Computed values

* cubic Pb2LuAl3O8 (space group Pn-3m): HSE06 computed least direct gap 4.37 eV, computed band gap with spin-orbit coupling 3.55 eV, computed least direct gap with spin-orbit coupling 3.89 eV
* MgAl2S4 (space group R-3m): GW (G0W0 from r2SCAN) computed least direct gap 4.06 eV, quasiparticle weight at valence top 0.79, quasiparticle weight at conduction bottom 0.82 [lab value: MgAl2S4 (Pnma): band gap = 4.14 eV (single crystal, 300 K, optical energy gap)]
* Cu2Ge3O8 (space group C2/m): GW (G0W0 from r2SCAN) computed least direct gap 2.97 eV, quasiparticle weight at valence top 0.69, quasiparticle weight at conduction bottom 0.65
* orthorhombic ZrGeTe3 (space group Pnma): HSE06 computed least direct gap 0.45 eV, computed band gap with spin-orbit coupling 0.30 eV
* tetragonal AcTh2GeN5 (space group I4/mcm): HSE06 computed least direct gap 2.78 eV, computed band gap with spin-orbit coupling 2.70 eV, computed least direct gap with spin-orbit coupling 2.79 eV
* tetragonal La2Th2O7 (space group P-4m2): HSE06 computed least direct gap 4.25 eV, computed band gap with spin-orbit coupling 4.16 eV, computed least direct gap with spin-orbit coupling 4.20 eV
* rhombohedral Sr2La2CoW2O12 (space group R-3m): GW (G0W0 from r2SCAN) computed least direct gap 2.36 eV, computed band gap with spin-orbit coupling 1.82 eV, distance between the two spins' valence tops 1.08 eV, distance between the two spins' conduction bottoms 0.52 eV, quasiparticle weight at valence top 0.64, quasiparticle weight at conduction bottom 0.70
* orthorhombic LiMgVO4 (space group Cmcm): revPBE+D3 computed least direct gap 3.54 eV [lab value: band gap = 3.43 eV (powder, UV-Vis diffuse reflectance)]
* monoclinic C9H13ClN2O6 (space group P21): HSE06 computed least direct gap 3.69 eV, computed band gap with spin-orbit coupling 3.69 eV
* orthorhombic CsHgPdF5 (space group Imma): HSE06 computed least direct gap 2.66 eV, computed band gap with spin-orbit coupling 2.64 eV, computed least direct gap with spin-orbit coupling 2.64 eV
* triclinic CaFeO3 (calcium ferrate(IV)) (space group P-1): HSE06 computed least direct gap 2.51 eV
* trigonal DyFeTeO6 (space group P-31c): HSE06 (remark: 4f levels left out) computed least direct gap 3.92 eV, computed band gap with spin-orbit coupling 3.87 eV
* trigonal Ba4LaTiNb3O15 (space group P3m1): HSE06 computed least direct gap 4.20 eV, computed band gap with spin-orbit coupling 4.15 eV
* Cu2MnCl4 (space group Cmmm): HSE06 computed least direct gap 3.33 eV
* C10H16N6NiO6 (space group P21/c): HSE06 computed least direct gap 3.07 eV
* rhombohedral BiScO3 (bismuth scandate) (space group R3m): r2SCAN computed least direct gap 3.94 eV, computed band gap with spin-orbit coupling 3.17 eV
* orthorhombic CsLi2TaSe4 (space group Ama2): HSE06 computed least direct gap 3.12 eV, computed band gap with spin-orbit coupling 3.00 eV, computed least direct gap with spin-orbit coupling 3.09 eV
* monoclinic Cs3LiAgCuTeS2 (space group P21/m): HSE06+D3 computed least direct gap 1.89 eV, computed band gap with spin-orbit coupling 1.82 eV, density 5.18 g/cm³, energy above competing phases 59 meV/atom
* trigonal SrCdSbH (space group P3m1): HSE06 computed least direct gap 1.92 eV, computed band gap with spin-orbit coupling 1.50 eV, computed least direct gap with spin-orbit coupling 1.71 eV
* tetragonal LiCeOTe (space group P4/nmm): r2SCAN computed least direct gap 0.81 eV, computed band gap with spin-orbit coupling 0.78 eV
* orthorhombic Cs3Sr2Br4Cl3 (space group Imm2): HSE06 computed least direct gap 5.71 eV, computed band gap with spin-orbit coupling 5.58 eV
* C3H6IN3S2 (space group C2/c): HSE06 computed least direct gap 3.47 eV, computed band gap with spin-orbit coupling 3.26 eV, computed least direct gap with spin-orbit coupling 3.28 eV
* VP2O7 (space group P-1): HSE06 computed least direct gap 2.67 eV
* trigonal NaTlThCl6 (space group P-31c): HSE06 computed least direct gap 5.43 eV, computed band gap with spin-orbit coupling 4.99 eV, computed least direct gap with spin-orbit coupling 5.04 eV
* monoclinic CsCuH2F8 (space group C2/m): HSE06 computed least direct gap 2.67 eV, computed band gap with spin-orbit coupling 2.65 eV
* triclinic BiNbSbSe6 (space group P-1): r2SCAN+rVV10 computed least direct gap 0.33 eV
* AlNbO4 (space group P2/c): HSE06 computed least direct gap 4.90 eV, computed band gap with spin-orbit coupling 4.75 eV
* cotunnite-type strontium hydride (space group Pnma): HSE06 computed least direct gap 4.91 eV
* monoclinic Rb2CdSbH (space group P21/m): HSE06 computed least direct gap 2.20 eV, computed band gap with spin-orbit coupling 2.06 eV, computed least direct gap with spin-orbit coupling 2.09 eV
* Sr2InIrO6 (space group P21/c): r2SCAN computed least direct gap 0.31 eV, computed band gap with spin-orbit coupling 0.26 eV
* K11Cd2Sb5 (space group P-1): r2SCAN+rVV10 computed least direct gap 1.01 eV, computed band gap with spin-orbit coupling 0.91 eV
* tetragonal RaSe3 (space group P-421m): HSE06 computed least direct gap 2.04 eV, computed band gap with spin-orbit coupling 1.84 eV, computed least direct gap with spin-orbit coupling 1.94 eV